Simulation summary

- ScPt (No. 63): r²SCAN ρ_calc 11.00 g/cm^3, energy of cohesion 6.17 eV per atom, DOS(E_F) 0.529 per eV per atom
- rutile SnO2, under uniaxial strain of -0.5% in the [001] direction: AM05 mean atomic volume 12.6 Å³/atom [measured: unstrained SnO2 (P42/mnm): volume = 11.91 Å³/atom (diffraction)]
- Y3Ir2Pt2Ga4 (No. 71): PBE mean atomic volume 19.1 Å³/atom
- Sr2CuO2Br (No. 166): r²SCAN+rVV10 calculated bandgap energy 2.83 eV
- NaAl(CO3)2 (No. 148): r²SCAN Debye velocity v_D 4.31 km/s, longitudinal sound velocity along the fastest direction 9.37 km/s, speed of the slowest acoustic mode in its slowest direction 2.94 km/s, longitudinal acoustic impedance of the polycrystalline aggregate 20.9 MRayl, Cahill–Watson–Pohl κ_L,min at T = 300 K 1.47 W m-1 K-1
- kesterite Cu2CdGeS4: HSE06 heat of formation -0.53 eV per atom
- B2 CoAl (Pm-3m): PET-MAD-S 1.6 (machine-learned potential) mean atomic volume 11.2 Å³/atom
- PaIr2 (No. 227): r²SCAN mean atomic volume 17.8 Å³/atom